According to GGA-PBEsol, omega-phase Ti has a min. optical phonon freq. at Γ (imag. as negative) of 139.1 cm-1, a phonon resistivity ρph perpendicular to c at T = 300 K of 50.82 uOhm cm, a ρc (phonon-limited, 300 K) of 50.18 uOhm cm, an EPC constant λ of 0.472 and an electronic mean free path ℓ at 300 K of 3.213 nm. In experiments on Ti (P63/mmc), the resistivity is 45.35 μΩ cm (single crystal, in the basal plane, 273 K) and the resistivity is 48 μΩ cm (single crystal, along c, 273 K). In experiments on Ti (hcp, P63/mmc), the electron–phonon coupling constant is 0.38. At the r²SCAN level, WVC2 (Pmm2) shows a min. optical phonon freq. at Γ (imag. as negative) of 205.6 cm-1. At the GGA-PBEsol level, wurtzite BP (at 6 gigapascals) shows a min. optical phonon freq. at Γ (imag. as negative) of 207.1 cm-1, a κl,avg (300 K) of 536.9 W m⁻¹ K⁻¹, a basal-plane (⊥ c) lattice thermal conductivity at T = 300 K of 578.5 W m⁻¹ K⁻¹, a κL,c(300 K) of 453.9 W m⁻¹ K⁻¹ and a mean phonon thermal conductivity κph at 300 K, excluding phonon-isotope scattering of 596.2 W m⁻¹ K⁻¹. As measured, BP (F-43m) at ambient pressure has a thermal conductivity of 350 W/(m K) (300 K) and a thermal conductivity of 490 W/(m K) (295 K, time-domain thermoreflectance). At the GGA-PBEsol level, vacancy-ordered double perovskite Cs2PbCl6 shows a min. optical phonon freq. at Γ (imag. as negative) of 45.30 cm-1. According to GGA-PBEsol, GaCl3 (R-3c) has a min. optical phonon freq. at Γ (imag. as negative) of 70.03 cm-1. At the r²SCAN level, HfNbCN (P3m1) shows a min. optical phonon freq. at Γ (imag. as negative) of 164.0 cm-1, a phonon resistivity ρph perpendicular to c at T = 300 K of 32.66 uOhm cm, a ρc (phonon-limited, 300 K) of 18.23 uOhm cm, an EPC constant λ of 0.290 and an electronic mean free path ℓ at 300 K of 15.05 nm. According to GGA-PBEsol, AuCu2In (P-3m1) has a min. optical phonon freq. at Γ (imag. as negative) of 64.42 cm-1. At the PET-MAD-S 1.6 (machine-learned potential) level, NbMoRuC (P-6m2) shows a min. optical phonon freq. at Γ (imag. as negative) of 52.84 cm-1. According to GGA-PBEsol, ordered Mg0.5Zn0.5O (P-6m2) (ε = +2% along [1-100], all other strain components zero) has a min. optical phonon freq. at Γ (imag. as negative) of 193.6 cm-1. At the PET-MAD-S 1.6 (machine-learned potential) level, HfMoSi (P3m1) shows a min. optical phonon freq. at Γ (imag. as negative) of 123.0 cm-1. According to PET-OMAD-S (machine-learned potential), rutile MgF2 (P42/mnm) (at 6 GPa) has a min. optical phonon freq. at Γ (imag. as negative) of -61.19 cm-1. According to PET-OMAD-S (machine-learned potential), GeWO5 (Amm2) has a min. optical phonon freq. at Γ (imag. as negative) of 70.08 cm-1. According to PET-OMat-S (machine-learned potential), Ga2AlPSb2 (I-4m2) has a min. optical phonon freq. at Γ (imag. as negative) of 58.21 cm-1, a κl,avg (300 K) of 16.90 W m⁻¹ K⁻¹, a basal-plane (⊥ c) lattice thermal conductivity at T = 300 K of 18.88 W m⁻¹ K⁻¹ and a mean phonon thermal conductivity κph at 300 K, excluding phonon-isotope scattering of 17.24 W m⁻¹ K⁻¹. According to GGA-PBE, rock-salt HfN (Fm-3m) (biaxially strained by +2.25% in the (001) plane) has a min. optical phonon freq. at Γ (imag. as negative) of 416.7 cm-1. At the GGA-PBE level, B2 ScAl (Pm-3m) (biaxially strained by -2.4% in the (001) plane) (remark: doubtful: differences from other cells or methods may come from unequal k-meshes, smearings or other settings) shows a min. optical phonon freq. at Γ (imag. as negative) of 279.5 cm-1. At the PET-MAD-S 1.6 (machine-learned potential) level, Hf2TiSi3 (P-3m1) shows a min. optical phonon freq. at Γ (imag. as negative) of 109.3 cm-1.